crystal; space group; theory; remark; result; expt.
GeNCl; Pmmn, no. 59; r2SCAN+D4; without LO-TO splitting; highest zone-center phonon frequency 879 cm⁻¹; -
LiBe2BS4; Pc; r2SCAN meta-GGA; -; formation energy -1.02 eV per atom; -
2H-CuInO2; P63/mmc; SCAN; -; volume 13.7 Å³ per atom; CuInO2 (R-3m): volume = 13.60 Å³/atom (diffraction)
cesium yttrium telluride (CsYTe2); P63/mmc, no. 194; r2SCAN+rVV10; -; volume 38.8 Å³ per atom; -
barium calcium hydride (BaCaH3); Pm-3m, no. 221; r2SCAN meta-GGA; -; net magnetic moment 0.00 μB per atom; -
silver lutetium copper telluride (AgLu2CuTe4); R3m, no. 160; HSE06 hybrid DFT; -; formation energy -1.05 eV per atom; -
intermetallic Fe2Al; P-3m1, no. 164; r2SCAN meta-GGA; -; formation energy -0.23 eV per atom; -
Cs2PoI6; Fm-3m, no. 225; derived from G0W0@r2SCAN (with r2SCAN's spin-orbit coupling added); -; calculated mismatch between 1.7 eV and the gap by G0W0 with spin-orbit coupling 0.53 eV; -